First-principles data

compound  symmetry  system  functional  remark  calculated smallest direct gap [eV]  experiment
β-BeO  -  biaxially strained by -1% in the (110) plane  evGW@r2SCAN  -  11.21  unstrained BeO (wurtzite, P63mc): band gap = 10.6 eV
Ba2MgBi2  Cmc2_1, orthorhombic  uniaxial strain ∥ [010]: -1.6%  hybrid DFT (HSE06)  -  0.942  -
Sn2O3  P2_1/c, monoclinic  (001)-plane biaxial strain: -2.25%, cell clamped out of plane  RS-DDH  -  2.540  -
TiSn3S4Se4  Pm, monoclinic  uniaxial strain ∥ [010]: +3%  r2SCAN+rVV10  doubtful: the gap is so narrow that the bands may be crossed or inverted  0.416  -
Hf3S5Te  P31m, trigonal  -  DFT (r2SCAN)  -  1.541  -
ordered In0.5Al0.5Se (010) surface  Cc, monoclinic  13.0-Å-thick slab  HISS  -  2.231  -
Cd3Sn2SSe4  R3m, rhombohedral  cell parameters taken from Cd3Zn2SSe4  hybrid DFT (HSE06)  -  0.947  -
LiBa4TaNb2O12  I4/mmm, tetragonal  -  GW (G0W0 from r2SCAN)  -  4.340  -